Computed values

compound  space group  system  experiment  functional  remark  result
Hf3Zr3FeGa2  P-62m  -  -  r2SCAN meta-GGA  -  energy above hull (E_hull) 79 meV atom⁻¹; cohesive energy of the solid 5.47 eV/atom; DOS at E_F 0.93 per eV per atom; bare electronic specific heat coefficient γ 19.62 mJ/(mol K²); mass density 9.51 g/cm^3; DFT+SOC formation energy -0.310 eV/atom
CrRu5Si4  P4/mmm  -  -  PBEsol+DMFT  not the ground state  electronic specific heat coefficient C_el/T 29.63 mJ/(mol K²)
AgRu  R-3m  -  -  PBEsol+DMFT  -  electronic specific heat coefficient C_el/T 8.514 mJ/(mol K²)
PtSi  I4/mcm  -  PtSi (MnP type, Pnma): density 12.394 g/cm³ (X-ray density); PtSi (Pnma): formation enthalpy -120 kJ/mol (298.15 K)  r2SCAN meta-GGA  -  energy above hull (E_hull) 88 meV atom⁻¹; cohesive energy of the solid 5.78 eV/atom; DOS at E_F 0.15 per eV per atom; bare electronic specific heat coefficient γ 0.72 mJ/(mol K²); mass density 9.45 g/cm^3; DFT+SOC formation energy -0.572 eV/atom
In4Sn3O12  P1  -  -  r2SCAN meta-GGA  -  50 K vibrational entropy 27 J/(mol K); 100 K vibrational entropy 97 J/(mol K); 200 K vibrational entropy 249 J/(mol K); 298 K vibrational entropy 382 J/(mol K); 600 K vibrational entropy 669 J/(mol K); 1000 K vibrational entropy 899 J/(mol K)
Er2(C2O4)(HPO3)2·4H2O  P-1  -  -  r2SCAN meta-GGA  -  heat capacity C_v at 50 K 78 J/(mol K); heat capacity C_v at 100 K 186 J/(mol K); heat capacity C_v at 200 K 321 J/(mol K); heat capacity C_v at 298 K 408 J/(mol K); heat capacity C_v at 600 K 549 J/(mol K); heat capacity C_v at 1000 K 630 J/(mol K)
SiTe2  I-42d  -  -  r²SCAN+rVV10  -  heat capacity C_v at 50 K 33.0 J/(mol K); heat capacity C_v at 100 K 48.3 J/(mol K); heat capacity C_v at 200 K 63.3 J/(mol K); heat capacity C_v at 298 K 69.0 J/(mol K); heat capacity C_v at 600 K 73.2 J/(mol K); heat capacity C_v at 1000 K 74.1 J/(mol K)
Al2Y3  P42/mnm  -  -  r2SCAN meta-GGA  -  50 K vibrational entropy 18.0 J/(mol K); 100 K vibrational entropy 61.0 J/(mol K); 200 K vibrational entropy 129.5 J/(mol K); 298 K vibrational entropy 175.5 J/(mol K); 600 K vibrational entropy 260.0 J/(mol K); 1000 K vibrational entropy 323.5 J/(mol K)
WIrAg2O6  P-1  -  -  PET-MAD, harmonic, on a structure that the potential relaxed and DFT didn't  -  upper-to-lower edge frequency ratio of the lowest phonon band gap (machine-learning potential, 1 if no gap) 1.07; ZPE (MLIP) 60.1 meV atom⁻¹; vibrational entropy at 298 K from a machine-learning potential 279 J/(mol K)
Ga2Ta3Hf  Fmm2  -  -  r²SCAN, quasi-harmonic to first order, at constant pressure, with the electrons' part, if any  -  r2SCAN isobaric heat capacity at 300 K 145.2 J/(mol K)
Pd2CoSc3  P4/mmm  -  -  PBEsol+DMFT  -  electronic specific heat coefficient C_el/T 13.050 mJ/(mol K²)
UCs2Br6  Fm-3m  -  -  r²SCAN+U  -  50 K vibrational entropy 147.6 J/(mol K); 100 K vibrational entropy 270.0 J/(mol K); 200 K vibrational entropy 414.0 J/(mol K); 298 K vibrational entropy 501.3 J/(mol K); 600 K vibrational entropy 657.0 J/(mol K); 1000 K vibrational entropy 771.3 J/(mol K)
GaIr4Y2Si3  P-4m2  -  -  r2SCAN meta-GGA  -  energy above hull (E_hull) 9 meV atom⁻¹; cohesive energy of the solid 6.44 eV/atom; DOS at E_F 0.54 per eV per atom; bare electronic specific heat coefficient γ 12.7 mJ/(mol K²); mass density 10.86 g/cm^3; DFT+SOC formation energy -1.072 eV/atom
Y4C7  P21/c  -  -  r2SCAN meta-GGA  -  heat capacity C_v at 50 K 31 J/(mol K); heat capacity C_v at 100 K 88 J/(mol K); heat capacity C_v at 200 K 162 J/(mol K); heat capacity C_v at 298 K 197 J/(mol K); heat capacity C_v at 600 K 241 J/(mol K); heat capacity C_v at 1000 K 260 J/(mol K)
Nb3CO2  Amm2  -  -  PBEsol+DMFT  -  electronic specific heat coefficient C_el/T 6.018 mJ/(mol K²)
Sr5Sb3F  I4/mcm  -  -  r²SCAN+rVV10  -  heat capacity C_v at 50 K 110.7 J/(mol K); heat capacity C_v at 100 K 176.4 J/(mol K); heat capacity C_v at 200 K 209.7 J/(mol K); heat capacity C_v at 298 K 216.9 J/(mol K); heat capacity C_v at 600 K 222.3 J/(mol K); heat capacity C_v at 1000 K 224.1 J/(mol K)
Ni9S8  Fm-3m  double counting: fixed, kelvin: 600  -  PBEsol+DMFT at 600 K with a fixed double counting  -  relative DMFT spectral weight of the magnetic ions at the poorer gap edge (taken as 0 for no gap or a gap set by a wide band) 0.00 %; electronic heat capacity coefficient by DMFT 66 mJ/(mol K²)
InCuSiTe4  I-4  -  -  r²SCAN+rVV10  -  heat capacity C_v at 50 K 77.7 J/(mol K); heat capacity C_v at 100 K 125.3 J/(mol K); heat capacity C_v at 200 K 156.8 J/(mol K); heat capacity C_v at 298 K 165.9 J/(mol K); heat capacity C_v at 600 K 172.2 J/(mol K); heat capacity C_v at 1000 K 173.6 J/(mol K)
W2VTa3  P4/mmm  -  -  PBEsol+DMFT  -  electronic specific heat coefficient C_el/T 17.358 mJ/(mol K²)
Zr2Ru3In  P4/mmm  -  -  r2SCAN meta-GGA  -  energy above hull (E_hull) 31 meV atom⁻¹; cohesive energy of the solid 5.99 eV/atom; DOS at E_F 0.39 per eV per atom; bare electronic specific heat coefficient γ 5.46 mJ/(mol K²); mass density 9.77 g/cm^3
CaF2  Fm-3m  -  linear thermal expansion coefficient 19 10⁻⁶/K (293 K), Grüneisen parameter 1.9 (298 K, from thermal expansion, thermal and elastic data), heat capacity 68.7 J/(mol K) (300 K), standard entropy 68.87 J/(mol K)  DFT (PBEsol)  -  mean coefficient of linear thermal expansion at T = 300 K 18.27 ppm/°C; Grüneisen coefficient at a temperature of 300 K 1.760; molar heat capacity at constant pressure and 300 K 67.53 J/(mol K); 298.15 K entropy 68.76 J/(mol K)
NiPt3Se4  Fmmm  on the lattice of NiPt3S4  -  PBEsol+DMFT  -  electronic specific heat coefficient C_el/T 1.728 mJ/(mol K²)
Sn3Pd2IrY3  P-62m  -  -  r2SCAN meta-GGA  -  energy above hull (E_hull) 0.0 meV atom⁻¹; cohesive energy of the solid 5.14 eV/atom; DOS at E_F 0.43 per eV per atom; bare electronic specific heat coefficient γ 9.18 mJ/(mol K²); mass density 8.80 g/cm^3; DFT+SOC formation energy -0.974 eV/atom
B2 RuTa  Pm-3m  -  RuTa (L1_0, P4/mmm): density 14.83 g/cm³  r2SCAN meta-GGA  -  energy above hull (E_hull) 98 meV atom⁻¹; cohesive energy of the solid 7.46 eV/atom; DOS at E_F 0.99 per eV per atom; bare electronic specific heat coefficient γ 4.68 mJ/(mol K²); mass density 14.84 g/cm^3; DFT+SOC formation energy -0.342 eV/atom
ZnPtRhSr2  Imm2  -  -  r2SCAN meta-GGA  -  energy above hull (E_hull) 0.0 meV atom⁻¹; cohesive energy of the solid 3.86 eV/atom; DOS at E_F 0.35 per eV per atom; bare electronic specific heat coefficient γ 4.15 mJ/(mol K²); mass density 7.80 g/cm^3; DFT+SOC formation energy -0.607 eV/atom
Al4NiRh3  P4/mmm  -  -  PBEsol+DMFT  -  electronic specific heat coefficient C_el/T 9.856 mJ/(mol K²)
MnAg4Ge2S7  Cc  -  -  r2SCAN meta-GGA  -  50 K vibrational entropy 99 J/(mol K); 100 K vibrational entropy 213 J/(mol K); 200 K vibrational entropy 388 J/(mol K); 298 K vibrational entropy 511 J/(mol K); 600 K vibrational entropy 743 J/(mol K); 1000 K vibrational entropy 920 J/(mol K)
Zr4Ir3Co  Pm  -  -  PBEsol+DMFT  -  electronic specific heat coefficient C_el/T 12.088 mJ/(mol K²)
Ga5IrTi3  P-62m  lattice parameters set to Zr3IrGa5 values  -  PBEsol+DMFT  -  electronic specific heat coefficient C_el/T 17.091 mJ/(mol K²)
Ir2WAl  P4/mmm  -  -  r2SCAN meta-GGA  -  energy above hull (E_hull) 5 meV atom⁻¹; cohesive energy of the solid 7.12 eV/atom; DOS at E_F 0.21 per eV per atom; bare electronic specific heat coefficient γ 1.96 mJ/(mol K²); mass density 17.48 g/cm^3; DFT+SOC formation energy -0.641 eV/atom
FeN2(010) surface  Pnnm  slab thickness = 9.1 Å  -  PBEsol+DMFT  -  electronic specific heat coefficient C_el/T 17.868 mJ/(mol K²)
NiCo4Sc5  P4/mmm  ε_[100] = +1.6%, uniaxial  -  PBEsol+DMFT  -  electronic specific heat coefficient C_el/T 27.29 mJ/(mol K²)